Computed values

When MnVF6 (R-3, rhombohedral) is calculated with WC, the N(E) within ~0.2 eV of EF is 0.821 states/eV per atom, the spin polarisation of the electronic states near the Fermi level is 100 % and the maximum local spin moment is 4.199 μ_B.
When ordered PtS0.6SeTe0.4 (P3m1, trigonal) (-2% (0001) biaxial strain) is calculated with r2SCAN+D3(BJ), the perpendicular strain ε⊥ along the (0001) normal is 4.042 %.
When a H interstitial (H(i)) in Cu2HfTe2Se (C2/m, monoclinic) (at the chemical potential limit most favorable to the defect) is calculated with r2SCAN with HSE06 band edges, the defect formation energy at mid-gap is 1.87 eV.
When inverse spinel NiFe2O4 (Imma, orthorhombic) is calculated with r2SCAN+U, the bulk modulus K is 198 GPa. Experiment gives NiFe2O4 (Fd-3m) a bulk modulus of 198.2 GPa (single crystal, from measured single-crystal elastic constants).